Simulation summary

According to DFT-r2SCAN, Ca3MgGa (Cmcm) has a real part of the dielectric function at 633 nm of -7.4 and a dielectric loss factor ε″ at 633 nm wavelength of 8.9.
According to r2SCAN+D3(BJ), YAlCl6 (C2) (+2% isotropic strain within the (001) plane) has an E_strained − E_unstrained of 3.421 meV atom⁻¹ and an average of the two in-plane principal stresses (tension taken as positive) of 1.228 GPa.
At the PET-OMat-S (machine-learned potential) level, In3Ga2AlAs6 (Pmm2) shows a bulk modulus B of 54 GPa.
At the DFT-r2SCAN level, a La substitutional on Ba (La_Ba) in BaAg2Sn2 (I4/mmm) (1 of 5 replaced) shows a length of lattice vector a of 4.796 Å, a unit-cell edge length c of 11.55 Å, an average distance from the impurity site to the 16 nearest atoms of 3.696 Å and a change in average atomic volume of -1.854 %.
According to PET-OMAD-S (machine-learned potential), CaZnAl (P4/nmm) has a frequency of the lowest Γ-point optical mode (negative values denote imaginary frequencies) of 88.29 cm-1.
According to DFT-r2SCAN, Hf5O2N5 (Cm) has a real part of the dielectric function at 633 nm of 5.2 and a dielectric loss factor ε″ at 633 nm wavelength of 3.3.
According to DFT-r2SCAN, SrCa3Sn12 (P4/mmm) has an EFG V_zz (Sr) of 0.80 ×10²¹ V/m², a quadrupole asymmetry parameter for strontium of 0.00, a Sr NQCC (absolute value) of 5.88 MHz and a max. NQR freq. (Sr) of 0.980 MHz.
At the SevenNet-0 (machine-learned potential) level, Nb2TaMo3 (P2/m) (remark: without LO-TO splitting) shows a highest optical phonon frequency at Γ of 187 cm-1.
According to r2SCAN+SOC, Cs2Mg(H2P2O7)2·2H2O (P-1) has a valence-band spin splitting Δ_v of 0.00 meV, an α (VB spin splitting) of 0.00 eV Å, a spin-orbit-induced spin splitting in the conduction band of 0.00 meV and a CB spin-splitting coefficient α of 0.00 eV Å.
At the r2SCAN+D3(BJ) level, Au2Al2Se3Te (C2) (at 6 GPa) shows a frequency of the lowest Γ-point optical mode (negative values denote imaginary frequencies) of 46.04 cm-1, an average high-frequency dielectric constant of 9.774 and a static refractive index n(0) averaged over directions of 3.126.
At the DFT-r2SCAN level, MgHgSi2P4 (I-4) (calculated at 600 K) shows a κ_L,a of 3.2 W/m·K, a lattice contribution to the b-axis thermal conductivity of 3.2 W/m·K and a phonon thermal conductivity parallel to c of 2.9 W/m·K.
At the DFT-r2SCAN level, the La_Sc + Sc_La antisite pair in La3ScO6 (Cmc2_1) (charge: 0) shows an E_f (close antisite pair) of 1.35 eV.
At the SevenNet-0 (machine-learned potential) level, strontium hexafluoroplumbate (R-3) shows a volume per atom of 20.7 Å3/atom. Experiment gives SrPbF6 (P42/mmc) a volume of 15.20 Å³/atom (diffraction).
According to MACE-MPA-0 (machine-learned potential), Fe2P-type Pt2Ge (P-62m) has an enthalpy of formation of -0.35 eV/atom.
According to DFT-r2SCAN, a-SiO2 with an AuBa overlayer (remark: a learned potential made the glass) has an effective work function of 2.91 eV, a vacuum work function of the electrode cleaved from the insulator of 2.31 eV and a work of separation W_sep without relaxation of 1.99 J/m^2.
According to MS2, Rb2AuLiSe2 (C2/m) has a calculated lowest direct bandgap of 2.308 eV.